Crystal; Space group; measured; Theory; V/N [Å^3/atom]
Cl2 Mg1; Fm3̄m; Cl2 Mg1 (P-3m1): volume = 22.68 Å³/atom (diffraction); GAM; 21.9
Nb2PdTe4; C2/m; -; DFT-HSE06; 23.5
beta-Li3PO4; Pmn21; volume = 9.72 Å³/atom (diffraction); r2SCAN+rVV10; 9.5
Ni1 Pd4; I4/mmm; -; DFT-r2SCAN; 14.2